r2SCAN meta-GGA predicts that orthorhombic ZnPtSr2 (Amm2) (remark: metallic, and in good metals electrons carry most of the heat) has an electronic contribution to the thermal conductivity at room temperature (Wiedemann–Franz law) of 35 W/m-K, a K/G of 1.96, a P-wave velocity VP of 3.17 km/s, a transverse wave speed cT of 1.75 km/s, a Debye velocity of 1.94 km/s, a Debye temperature of 189 K and a glass limit of κ_lat of 0.40 W/m-K.
r2SCAN+rVV10 with HSE06 band edges predicts that SiO2(001) (P41212) grown on cubic RbHgF3(100) has an Ev(SiO2) - Ev(RbHgF3) of -1.58 eV and an Ec(SiO2) - Ec(RbHgF3) of 3.75 eV.
HSE06 hybrid DFT predicts that rhombohedral VMgN2 (R-3m) (ferromagnetic configuration) has a magnetic moment of 0.25 μB/atom.
r2SCAN, against HSE06's band edges predicts that Rh on Si's site in NiSi64 (R-3m) has a defect donor level below the conduction band edge of 0.61 eV, an acceptor charge transition level referenced to the VBM of 0.66 eV, an energy separation between the deepest defect level and the nearest band edge of 0.29 eV, a defect luminescence band maximum of 0.44 eV and a defect capture barrier Eb (classical) of 0.27 eV.
r2SCAN meta-GGA gives orthorhombic Hf2MgO5 (Cmcm) an energy above the convex hull of 42 meV atom⁻¹, an energy of cohesion of 7.13 eV atom⁻¹, a theoretical density of 7.23 g/cc and a formation energy E_f calculated with spin–orbit coupling (SOC) of -3.550 eV atom⁻¹.
PET-MAD-S 1.6 (machine-learned potential) gives rhombohedral WSiC2 (R3m) an isotropic shear modulus μ (Hill approximation) of 112.6 GPa, a polycrystalline Young's modulus (Hill) of 291.6 GPa, a c11 of 403.4 GPa, a c12 of 137.5 GPa, a c13 of 141.6 GPa and a c33 of 496.7 GPa.
r2SCAN meta-GGA gives TiCoIrSn (F-43m) a bulk modulus K of 195 GPa.
HSE12 predicts that YPd2B2C (I4/mmm) has a DOS within ~0.2 eV of EF of 0.353 states/eV per atom.
r2SCAN meta-GGA predicts that tetragonal GaVMn2 (P4/mmm) has a reflectivity (450 nm) of 50 %, a reflectivity (550 nm) of 48 %, a reflectivity (633 nm) of 51 % and a reflectivity (650 nm) of 51 %.
r2SCAN meta-GGA predicts that Sr2ZnCoO2S2 (P3m1) has an atomic volume of 18.8 Å³ per atom.
r2SCAN+U gives MnBPO4(OH)2 (P3221) a magnetic moment of 0.00 μB/atom.
DFT (PBEsol) predicts that In3Al2As2Sb3 (R3m) (remark: without LO-TO splitting) has a highest phonon wavenumber at q = 0 (without LO–TO splitting) of 306 cm-1.
r2SCAN meta-GGA gives WRhPt (Imm2) a free-carrier plasma frequency of 6.48 eV, a root-mean-square Fermi velocity of 6.71 ×10⁵ m/s, a product of resistivity and mean free path of 8.23 ×10⁻¹⁶ Ω m², an ωp,min of 4.12 eV, a ħω_p (max) of 8.65 eV and a resistivity × MFP along the best axis of 4.57 ×10⁻¹⁶ Ω m².
HSE06 with spin-orbit coupling where it matters, at 300 K gives orthorhombic Cd4Te3Se (Pmm2) a m*_DOS,e (HSE06) of 0.10 m₀.
Experimentally, unstrained Li3VO4 (Pmn21) has an optical gap of 3.87 eV (single crystal, UV-visible transmission edge). TASK predicts that tetragonal Li3VO4 (trilithium vanadate) (I4/mmm) (cell parameters taken from Li3NbO4) has a calculated E_gap of 0.67 eV.
r2SCAN+rVV10 gives P4/nmm PrOCl(001) on F-43m GaAs(100) a work of interfacial separation of 0.515 J/m², a shortest nearest-neighbour distance across the interface of 2.79 Å and an interfacial dipole shift of -0.0944 eV.
r2SCAN+rVV10 predicts that rhombohedral Bi4SnLa8Te3 (R-3m) has a calculated E_gap of 0.00 eV.
PET-OMat-S (machine-learned potential) predicts that monoclinic Bi2Mn2Ca (P21/m) (remark: not the ground state; without LO-TO splitting) has a highest phonon wavenumber at q = 0 (without LO–TO splitting) of 198 cm-1.
r2SCAN meta-GGA gives monoclinic VInCa2O6 (P21/c) a C44 of 97.7 GPa, a C55 of 79.8 GPa, a C66 of 85.7 GPa, a C15 of -0.1 GPa, a C25 of -11.3 GPa and a C35 of 16.3 GPa.
r2SCAN shifted to the HSE06 gap predicts that trigonal TiRbIO6 (P312) has a refractive index at 589 nm (E ⊥ c) of 1.91 and a nc(589 nm) of 1.77.
MACE-MPA-0 (machine-learned potential) gives trigonal TiCu2As2 (P-3m1) (cell parameters taken from Cu2HfAs2) (remark: without LO-TO splitting) a highest phonon wavenumber at q = 0 (without LO–TO splitting) of 184 cm-1.
r2SCAN+rVV10 gives orthorhombic AlHg2CsSe4 (I222) a mean Bader effective charge QB of Cs of 0.80 e, a mean Bader effective charge QB of Hg of 0.37 e, a mean Bader effective charge QB of Al of 2.22 e and a mean Bader effective charge QB of Se of -0.94 e.
When InCsCl3 (I4/m) is measured, the optical gap is 3.0 eV (charge-ordered distorted double perovskite, 300 K, optical absorbance). r2SCAN with spin-orbit coupling gives tetragonal InCsCl3 (I4/m) (geometry optimized at the r²SCAN+rVV10 level) a calculated E_gap of 2.11 eV.
HSE06 hybrid DFT predicts that hexagonal GaInHf4C2 (P-6m2) has a DOS within ~0.2 eV of EF of 0.215 states/eV per atom.
r2SCAN shifted to the HSE06 gap gives Ca2AuAs (Fm-3m) a long-wavelength limit of the optical refractive index n∞ of 5.57, an electronic dielectric constant of 31.0, a 589 nm refractive index of 3.80, an E_onset (direct absorption, α = 1/μm) of 0.55 eV, a calculated absorption onset relative to the band gap of 0.16 eV and an E_onset (direct absorption, α = 10/μm) of 0.81 eV.
PBE0 predicts that C_O–H_i in monoclinic hafnium(IV) oxide (P21/c) (remark: C_O–H_i(+5) may not be converged) has a pair binding energy ((C_O–H_i)^5+ formed from C_O^4+ + H_i^1+, energy cost of separating the pair) of -0.42 eV.
r2SCAN meta-GGA gives tetragonal Al4NiSc5 (P4/mmm) a 400–700 nm absorption cross section per volume of a sphere in water in the small-particle limit of 14 μm²/μm³ and a 700–1350 nm absorption cross section per volume of a sphere in water in the small-particle limit of 4.2 μm²/μm³.
r2SCAN meta-GGA gives TiTaPt2AlCu3 (Pmm2) (-3% biaxial strain in the (001) plane) an atomic volume of 14.1 Å³ per atom.
r2SCAN meta-GGA gives rhombohedral IrCo3Hf2 (R-3m) a mean Bader effective charge QB of Hf of 1.55 e, a mean Bader effective charge QB of Co of -0.41 e and a mean Bader effective charge QB of Ir of -1.87 e.
r2SCAN+rVV10 predicts that tetragonal ZnCuAgSiS4 (I-4) has a theoretical density of 4.28 g/cc, a ΔE vs. competing phases of 32 meV atom⁻¹ and an energy of cohesion of 3.87 eV atom⁻¹.
DFT (PBEsol) gives the hexagonal ZnCaSi (11-20) surface (P63/mmc) (10.4 Å thin film) (remark: doubtful: the gap is so narrow that the bands may be crossed or inverted) a calculated E_gap of 0.05 eV.
r2SCAN meta-GGA predicts that PbFCl-type barium hydride bromide has a bulk modulus K of 32 GPa.